formula & space group & system & theory & remark & computed band gap [eV] & experiment \\
\hline
cubic CoBiS & P213 & - & HSE06 & - & 0.9 & - \\
trigonal ScGdCCl2 & P3m1 & - & HSE06 & - & 1.4 & - \\
monoclinic Ta3Bi8Y4SbO28 & P2/m & - & r²SCANh & - & 3.0 & - \\
Sb2PoSe2 & R3m & - & HSE06 & - & 0.7 & - \\
monoclinic UEuSr2O6 & P21/c & - & HSE06 & - & 1.6 & - \\
tetragonal Al9GaMg2 & P4/mmm & - & r²SCAN & - & 0.0 & - \\
orthorhombic Dy2Ba3P4S16 & Pbcn & structure relaxed at the r²SCAN level & B3LYP & 4f levels left out & 3.8 & - \\
monoclinic MoO5Te & P21/c & - & r²SCAN+rVV10 & - & 3.0 & - \\
tetragonal AlGa2As3 & I-4m2 & pressure: 1.5 GPa & PBEsol+D3 & - & 1.0 & - \\
tetragonal Cu2GdLaO2Te2 & P4mm & - & r²SCAN & - & 1.5 & - \\
tetragonal SnAg2BeTe4 & I-42m & - & v2-sregTM & - & 0.0 & - \\
tetragonal Ga5IrLa & P4/mmm & - & LDA & - & 0.0 & - \\
spinel Sc2MgSe4 & - & - & HSE06 & - & 2.0 & band gap = 2.3 eV (powder, optical absorption) \\
InAlSeS2 & Cmc21 & - & HSE06 & - & 2.5 & - \\
HfSiO4 & I-4m2 & - & HSE06 & - & 5.6 & HfSiO4 (amorphous): band gap = 6.0 eV \\
rhombohedral BiCuS2 & R-3m & - & HSE06 & - & 1.6 & BiCuS2 (Pnma): band gap = 1.65 eV \\
triclinic Y7GdSi8O28 & P1 & - & r²SCAN & - & 5.0 & - \\
tetragonal Ga4LuN5 & I4/m & - & r²SCAN+D3(BJ)-ATM & - & 1.6 & - \\
rhombohedral SnHf2Se6 & R-3 & - & r²SCAN+D3(BJ) & - & 0.4 & - \\
MgBe4CdTe6 & P3 & - & GW (G0W0 from PBEsol) & - & 2.9 & - \\
monoclinic Er2TbTl3Se6 & C2/m & - & HSE06 & 4f levels left out & 1.7 & - \\
triclinic AlPuLi2H8 & P-1 & - & HSE06 & - & 0.6 & - \\
orthorhombic Hf2LaKO6 & Amm2 & initial symmetry: Cm (No. 8) & LAK & - & 4.3 & - \\
monoclinic GaInS3 & C2/m & - & HSE06 & - & 2.3 & GaInS3 (P61): band gap = 2.73 eV (imaging spectroscopic ellipsometry) \\
hexagonal Sn6SiO8 & P63mc & - & HSE06 & - & 2.5 & - \\
tetragonal Ga4ZnRh3La2 & P-4m2 & - & r²SCAN & - & 0.0 & - \\
BaV2O6 & C2/m & - & HSE06 & - & 3.9 & - \\
orthorhombic Pd5SrGe2 & Immm & - & r²SCAN & - & 0.0 & - \\
Zr6NiInGa & P-6 & - & HSE12 & - & 0.0 & - \\
monoclinic SnHgK2S4 & C2 & - & HSE06 & - & 2.8 & - \\
triclinic CrBi14O24 & P1 & - & HSE06 & - & 3.2 & - \\
monoclinic Tm2NdRb3Se6 & C2/m & - & HSE06 & 4f levels left out & 2.7 & - \\